Simulation summary

Q: What does PBEsol on HSE06 bands give for n-type carriers in diamond cubic Si (remark: The power factor isn't converged with the carriers' mesh of wavevectors)?
A: The m*_DOS (all valleys, 300 K) is 1.1 m₀, the effective DOS N_eff (T = 300 K) is 2.8 ×10¹⁹ per cm³, the modeled Seebeck coefficient at a carrier concentration of 1 × 10¹⁸ cm⁻³ and 300 K is -420 μV K⁻¹, the calculated maximum power factor S²σ at T = 300 K is 140 μW/(cm K²), the ε_inf is 11.6 and the static relative permittivity is 11.6.

Task: estimate the r2SCAN with HSE06 band edges result for interstitial N in Y2(CN2)3 (space group R-3c) (in equilibrium with the phases into which the crystal would decompose) (remark: further charges may be stable).
Answer: formation energy at the VBM for charge state 0 4.04 eV, formation energy at the VBM for charge state -1 6.32 eV, formation energy at the VBM for charge state -2 11.23 eV and formation energy at the VBM for charge state -3 16.08 eV

Task: estimate the r²SCAN result for orthorhombic TiMnAs (space group #62).
Answer: plasma energy ħω_p 1.84 eV, square root of the mean-square Fermi velocity 2.73 ×10⁵ m/s, ρ0 × λ 41.8 ×10⁻¹⁶ Ω m², ħω_p,min 1.68 eV, highest plasma frequency ωp in any direction 1.95 eV and figure of merit ρλ along the optimal transport axis 36.2 ×10⁻¹⁶ Ω m²

Q: What does PBEsol give for PbHgTe2 (space group C2/m)?
A: The atomic volume is 30 Å³ per atom.

Task: estimate the PBEsol result for Heusler FeCo2Ge.
Answer: electronic density of states near the Fermi level (within about 0.2 eV) 1.168 states/eV per atom, average Fermi velocity 2.081 10⁵ m/s, spin polarization near the Fermi level -67.62 % and largest local magnetic moment (spin contribution) 2.742 μB

Q: What does HSE06 give for a (0 1 1)-oriented surface of PbCl2-type EuCl2 (terminated by Cl over Cl and Eu, from the bulk band edges)?
A: The surface electron affinity is 2.2 eV.

Task: estimate the r²SCAN result for orthorhombic Ti3N2 (space group #71).
Answer: theoretical density 5.03 g/cm³, crystal binding energy relative to isolated atoms 6.40 eV/atom and density of states at the Fermi level 0.462 per eV per atom

Q: What does r2SCAN+U give for triclinic Ba3Mo2O2(PO4)4 (space group #2)?
A: The O 2p electron count per atom (filled states) is 5.0 and the occupied O 2p band center relative to the valence band maximum is -3.59 eV.

Q: What does r²SCAN give for rhombohedral In2Ta2NbSe6 (space group #155)?
A: The Fermi-level density of states g(EF) in the presence of SOC is 0.29 per eV per atom.

Q: What does r2SCAN+rVV10 give for a (0001)-oriented surface of rhombohedral KCu4As2 (space group #166)?
A: The workfunction is 1.6 eV.

Task: estimate the r2SCAN+rVV10 result for orthorhombic NaH2I3 (space group #36).
Answer: calculated direct band gap with SOC 2.92 eV

Q: What does r²SCAN give for monoclinic Cu5Au3Zn3 (space group #8)?
A: The Cu 3d partial density of states at the Fermi level per eV per Cu atom is 0.084, the Au 5d partial density of states at the Fermi level per eV per Au atom is 0.064 and the Zn 3d partial density of states at the Fermi level per eV per Zn atom is 0.007.

Task: estimate the r²SCAN result for Ca7CuPt2O12 (space group C2).
Answer: stiffness coefficient c46 10.4 GPa

Q: What does r2SCAN+U give for triclinic CrV(PO4)2 (space group #1)?
A: The stiffness coefficient c11 is 254 GPa, the stiffness coefficient c12 is 111 GPa, the stiffness coefficient c13 is 110 GPa, the stiffness coefficient c22 is 249 GPa, the stiffness coefficient c23 is 134 GPa and the stiffness coefficient c33 is 259 GPa.

Q: What does r²SCAN give for HoNiGa (space group Pnma)?
A: The shear modulus of elasticity is 29.3 GPa, the Young's modulus E is 80.1 GPa, the Poisson coefficient is 0.37, the theoretical density is 9.34 g/cm³, the K is 101 GPa and the universal anisotropy index (5G_V/GR + KV/KR − 6) is 1.5.

Task: estimate the r²SCAN result for monoclinic Lu(OH)Se (space group #11).
Answer: stiffness coefficient c11 157 GPa, stiffness coefficient c12 44.6 GPa, stiffness coefficient c13 49.8 GPa, stiffness coefficient c22 125 GPa, stiffness coefficient c23 38.4 GPa and stiffness coefficient c33 111 GPa

Q: What does HSE06 give for Rb6O(PO4)Cl (space group F-43m)?
A: The calculated smallest direct band-gap energy Eg,dir is 3.08 eV and the calculated SOC-corrected band gap is 3.00 eV.

Task: estimate the r2SCAN+rVV10 result for triclinic C24H12Cl4N4O2S8 (space group #2).
Answer: average atomic basin volume of carbon from Bader analysis 9.6 Å³, average atomic basin volume of hydrogen from Bader analysis 5.3 Å³, average atomic basin volume of oxygen from Bader analysis 15.2 Å³, average atomic basin volume of nitrogen from Bader analysis 14.6 Å³, average atomic basin volume of sulfur from Bader analysis 22.8 Å³ and average atomic basin volume of chlorine from Bader analysis 27.7 Å³

Task: estimate the r²SCAN result for a (1 1 1)-oriented surface of cubic Nb3Mn20C6 (space group #225).
Answer: surface energy per unit area 1.6 J/m^2

Q: What does r²SCAN give for orthorhombic Ru2Ni3Al2Si3 (space group #38)?
A: The theoretical density is 7.281 g/cm³, the average nearest-neighbor distance is 2.448 Å, the unit-cell edge length a is 2.920 Å, the lattice constant b is 4.017 Å, the unit-cell edge length c is 20.08 Å and the mean nearest-neighbour (NN) distance of aluminum for a coordination number of 14 is 2.652 Å.

Q: What does r²SCAN give for BaCrIO6 (space group P312)?
A: The average atomic basin volume of barium from Bader analysis is 25.9 Å³, the average atomic basin volume of chromium from Bader analysis is 7.8 Å³, the average atomic basin volume of iodine from Bader analysis is 8.7 Å³ and the average atomic basin volume of oxygen from Bader analysis is 15.2 Å³.

Q: What does r²SCAN give for orthorhombic MgIn3Sn2 (space group #65)?
A: The minimum In–Sn interatomic distance is 3.21 Å and the minimum Mg–In interatomic distance is 3.21 Å.

Task: estimate the r²SCAN result for orthorhombic TiNi5Pt6 (space group #65).
Answer: Vzz at the Ti nucleus -1.48 ×10²¹ V/m², EFG asymmetry parameter η at the Ti site 0.90, magnitude of CQ(Ti) 8.84 MHz and Ti NQR frequency ν_NQR (highest line) 1.73 MHz

Q: What does r²SCAN give for tetragonal GaAl2P2Sb (space group #119) (+2% biaxial strain in the (001) plane) (remark: without LO-TO splitting)?
A: The top zone-centre optical mode is 408 cm-1.

Q: What does r²SCAN give for monoclinic Ba2BiV2O7(PO4) (space group #14)?
A: The formation enthalpy is -2.7 eV/atom.

Q: What does r2SCAN with HSE06 band edges give for Mn on Mo's site in Al2Mo3O12 (space group Pbcn) (site 8d at 0.15 0.1 0.38, in the growth that favours it most)?
A: The formation energy at the VBM for charge state 0 is 2.80 eV, the formation energy at the VBM for charge state -1 is 5.80 eV and the formation energy at the VBM for charge state -2 is 11.04 eV.

Task: estimate the MN15 result for orthorhombic BaPb3Te4 (space group #65).
Answer: calculated lowest direct band-gap energy E_dir 2.631 eV

Task: estimate the r²SCAN result for orthorhombic LaPd8Bi2 (space group #71).
Answer: R at λ = 450 nm 49 %, R at λ = 550 nm 54 %, R at λ = 633 nm 62 % and R at λ = 650 nm 63 %

Q: What does r2SCAN + spin-orbit coupling give for tetragonal CaCo2P2 (space group #139)?
A: The spin-only saturation magnetization μ₀M_s is 0.23 T.

As measured, As2O3 (P21/c) has a volume of 15.74 Å³/atom (diffraction).
Q: What does r2SCAN+D4 give for monoclinic As2O3 (space group #4)?
A: The atomic volume is 16 Å³ per atom.

Q: What does r2SCAN+U give for monoclinic Cu3Mn3Te2O16 (space group #8)?
A: The formation enthalpy is -1.2 eV/atom.

Task: estimate the r2SCAN+U result for monoclinic Cd4NiO5 (space group #12).
Answer: formation enthalpy -1.3 eV/atom